Simulation summary

* NbVW in P$\bar{3}$m1, [0001], [1$\bar{1}$00] shear strain component = +1.8%: HSE (remark: without LO-TO splitting) ω$_{max}$(Γ) 279 cm-1
* PbSiTeO$_{6}$ in P312, in the unit cell of PbGeTeO$_{6}$: GGA-PBEsol (remark: without LO-TO splitting) ω$_{max}$(Γ) 688 cm-1
* YPt$_{2}$Ge$_{2}$ in P4/nmm, at 9 GPa: CHGNet 0.3.0 (machine-learned potential) (remark: without LO-TO splitting) ω$_{max}$(Γ) 234 cm-1
* TaV$_{2}$C$_{2}$ in P6$_{3}$/mmc: PET-OMat-S (machine-learned potential) (remark: without LO-TO splitting) ω$_{max}$(Γ) 644 cm-1
* MgBiO3 in R-3: GGA-PBEsol (remark: without LO-TO splitting) ω$_{max}$(Γ) 551 cm-1
* SiSeH2 in Cm, on the lattice of SiSH2: DFT-LDA (remark: doubtful: the cell may not be fully relaxed; without LO-TO splitting) ω$_{max}$(Γ) 3987 cm-1
* V$_{2}$MoF$_{8}$ in C2/m: r2SCAN+U (remark: without LO-TO splitting) ω$_{max}$(Γ) 626 cm-1
* RaSrSTe in R3m, +1% uniaxial strain parallel to [0001]: r²SCAN (remark: without LO-TO splitting) ω$_{max}$(Γ) 178 cm-1
* PtTe in R$\bar{3}$m, under biaxial strain of -0.8% in the (0001) plane: optB88-vdW (remark: without LO-TO splitting) ω$_{max}$(Γ) 166 cm-1; vs experiment: PtTe (R-3m): highest zone-centre phonon = 185.1 cm⁻¹ (film, Raman)
* SrAuSF in P4/nmm: optB88-vdW (remark: without LO-TO splitting) ω$_{max}$(Γ) 306 cm-1
* Au$_{2}$Cu$_{3}$ in Fdd2: PET-OMAD-S (machine-learned potential) (remark: without LO-TO splitting) ω$_{max}$(Γ) 218 cm-1
* Na$_{3}$H$_{2}$F in P$\bar{3}$m1: r²SCAN (remark: without LO-TO splitting) ω$_{max}$(Γ) 956 cm-1
* ordered Hg$_{0.5}$Zn$_{0.5}$Te in Pmc2$_{1}$: r2SCAN+rVV10 (remark: without LO-TO splitting) ω$_{max}$(Γ) 181 cm-1
* W$_{2}$MoS$_{6}$ in Cm: r2SCAN+D3(BJ) (remark: without LO-TO splitting) ω$_{max}$(Γ) 456 cm-1
* V$_{6}$PdPt in Pm$\bar{3}$: SevenNet-l3i5 (machine-learned potential) (remark: without LO-TO splitting) ω$_{max}$(Γ) 216 cm-1
* MoIr$_{5}$ in Cmmm, at 4 GPa: PET-OMat-S (machine-learned potential) (remark: without LO-TO splitting) ω$_{max}$(Γ) 233 cm-1
* LuSc$_{3}$In$_{2}$N$_{6}$ in P3m1: PET-OMat-S (machine-learned potential) (remark: without LO-TO splitting) ω$_{max}$(Γ) 610 cm-1
* Gd$_{2}$HgPtAl$_{8}$Ge$_{4}$ in C2/m: SevenNet-l3i5 (machine-learned potential) (remark: without LO-TO splitting) ω$_{max}$(Γ) 314 cm-1
* K$_{2}$AuAsS$_{4}$ in P2$_{1}$/m: r2SCAN+rVV10 (remark: without LO-TO splitting) ω$_{max}$(Γ) 450 cm-1
* AgMg2AlSe4 in I-42m: r2SCAN+rVV10 (remark: without LO-TO splitting) ω$_{max}$(Γ) 360 cm-1
* Pd$_{2}$NiTe$_{6}$ in P$\bar{3}$1m: GGA-PBEsol (remark: without LO-TO splitting) ω$_{max}$(Γ) 220 cm-1
* ZrPd$_{2}$Mg in Fm$\bar{3}$m: GGA-PBEsol (remark: without LO-TO splitting) ω$_{max}$(Γ) 265 cm-1
* ordered HfZr$_{0.5}$Ti$_{0.5}$Si in Fmm2: PET-OMAD-S (machine-learned potential) (remark: without LO-TO splitting) ω$_{max}$(Γ) 357 cm-1
* Ti3NiRh2 in P4/mmm: HSE (remark: without LO-TO splitting) ω$_{max}$(Γ) 268 cm-1